Within HSE06+D3(BJ), C14H8Te2 (#14) is found to have a calculated lowest direct band-gap energy E_dir of 2.543 eV, a directionally averaged hole effective mass (harmonic mean) of 1.642 m0, a VRH shear modulus G of 4.63 GPa, an E_VRH of 11.99 GPa and a Hill-averaged Poisson ratio of 0.295.
Within r2SCAN meta-GGA, Ni21Si2B6 (#225) is found to have a Ni–B nearest-neighbor distance of 2.05 Å, a Ni–Si nearest-neighbor distance of 2.31 Å and a NN Ni–Ni separation of 2.37 Å.
Within r2SCAN meta-GGA, Al4GaPt3Sr2 (#115) is found to have a hyperbolic window width of 0.00 eV and a mean interband ε″ (800–2500 nm) of 35.
a-Ti–Zr–N (42 at.% Ti, 22 at.% Zr and 36 at.% N) was studied in r2SCAN meta-GGA (remark: a learned potential made the glass), where its density ρ equals 5.423 g/cm³, its ⟨CN⟩ equals 10.01, its mean bond distance equals 2.662 Å and its energy of formation equals -1.160 eV per atom.
Within r2SCAN meta-GGA, the 119Sn Mössbauer spectrum of La2Ag4InSn3 (P-4m2) is found to have a ⟨δ⟩ relative to CaSnO3 or SnO2 of 1.83 mm/s.
amorphous Ge50Se30Te20 was studied in r2SCAN with HSE06's shift (remark: a learned potential made the glass), where its refractive index at a wavelength of 1550 nm equals 4.083.
Within r2SCAN+rVV10, SnAsN (#14) is found to have a real relative permittivity (n² − k²) at 633 nm of -1.4 and a dielectric loss factor ε″ at 633 nm wavelength of 20.
Within r2SCAN meta-GGA, MoSi2-type ZnTi2 (#139) is found to have an avg. on-site spring constant k of Ti of 134 N/m and an avg. on-site spring constant k of Zn of 89 N/m.
Ca3NiGa3 (C2/m) was studied in r2SCAN meta-GGA, where its plasma frequency equals 3.32 eV, its Fermi velocity vF (rms) equals 4.38 ×10⁵ m/s, its ρλ equals 20.8 ×10⁻¹⁶ Ω m², its minimum plasma frequency equals 1.84 eV, its largest intraband plasma frequency equals 5.04 eV and its resistivity scaling figure of merit ρλ for the best axis equals 9.55 ×10⁻¹⁶ Ω m².
The (11-20) surface of alpha-GeTe (top layer GeTe, then GeTe, from the bulk band edges) was studied in r2SCAN+rVV10, where its E_vac − E_VBM equals 4.59 eV.
Within r2SCAN meta-GGA, La2InSn2 (P4/mbm) is found to have an electric field gradient Vzz at La of 8.17 ×10²¹ V/m², an EFG asymmetry parameter η at the La site of 0.55, a magnitude of the La quadrupole coupling constant of 40.7 MHz, a position of the highest-frequency peak in the lanthanum NQR spectrum of 8.44 MHz, an electric field gradient Vzz at In of -7.08 ×10²¹ V/m² and an EFG asymmetry parameter η at the In site of 0.00.
Within r2SCAN meta-GGA, Zn5MgY6 (#71) is found to have a CIELAB lightness L* of 76, a colour parameter a* of 1, a CIELAB yellow-blue coordinate b* of 0.00 and a CIE 1976 a,b chroma of 1.
Within rev-vdW-DF2, MnTa2S2Se4 (#156) (↑↓↑↓ spin stacking of (0001) planes) is found to have a density ρ of 7.025 g/cm³ and a ⟨dNN⟩ of 2.518 Å.
BeHg3S4 (#121) was studied in HSE06 hybrid DFT, where its optical dielectric constant equals 7.07, its refr. index equals 2.66, its birefringence Δn equals 0.035, its reflectance in the transparent region below the gap equals 0.206 and its electronic contribution to the polarizability equals 28.7 Å³ per formula unit.
Within r2SCAN meta-GGA, Eu3RbF10 (#225) (temperature: 300 K) is found to have a phonon frequency below which 50% of the heat is carried for a grain size of 100 nm of 47 1/cm and a phonon frequency below which 90% of the heat is carried for a grain size of 100 nm of 179 1/cm.
Within r2SCAN+rVV10, R-3m PtCoO2(01-12) on I-42d AgGaTe2(101) is found to have a smallest cross-interface atomic separation of 1.97 Å and a potential step due to the interface dipole of 0.27 eV.
Cu3NbO4 (I-42m) was studied in the RPA on formation and cohesion (on r2SCAN's orbitals), where its formation energy from exact exchange plus RPA correlation (EXX+RPA) equals -1.32 eV per atom and its cohesive energy in the random-phase approximation equals 4.64 eV per atom.
Bi3Ca6P (#14) was studied in r2SCAN+rVV10, where its electron effective mass equals 0.19 m0.
Within r2SCAN+SOC, Ni14VGe (#123) is found to have a magnetization due to electron spin of 0.42 T.
FeRuBaSe6 (#149) was studied in DFT-LDA, where its total magnetic moment per atom equals 0.15 μB per atom.
Within r2SCAN+rVV10, α-SnS is found to have an average volume per atom of 24.5 A^3/atom. Experimentally, SnS (Pnma) has a volume of 24.31 Å³/atom (diffraction).
C6H5AlO6P2 (#14) was studied in r2SCAN+rVV10, where its H–O nearest-neighbor distance equals 0.98 Å, its H–C nearest-neighbor distance equals 1.08 Å, its NN C–C separation equals 1.39 Å, its P–O nearest-neighbor distance equals 1.51 Å and its Al–O nearest-neighbor distance equals 1.79 Å.
The (001) surface of RhCuSr3O6 (#15) (top layer O, then SrCu, from the bulk band edges) was studied in HSE06 hybrid DFT, where its conduction band minimum below the vacuum level equals 3.07 eV.
Within r2SCAN+U+rVV10, WFeO4Cl (#129) is found to have a magnitude of the O quadrupole coupling constant of 2.61 MHz, a position of the highest-frequency peak in the oxygen NQR spectrum of 0.773 MHz, an electric field gradient Vzz at Cl of 13.2 ×10²¹ V/m², an EFG asymmetry parameter η at the Cl site of 0.00, a magnitude of the Cl quadrupole coupling constant of 26.1 MHz and a position of the highest-frequency peak in the chlorine NQR spectrum of 13.1 MHz.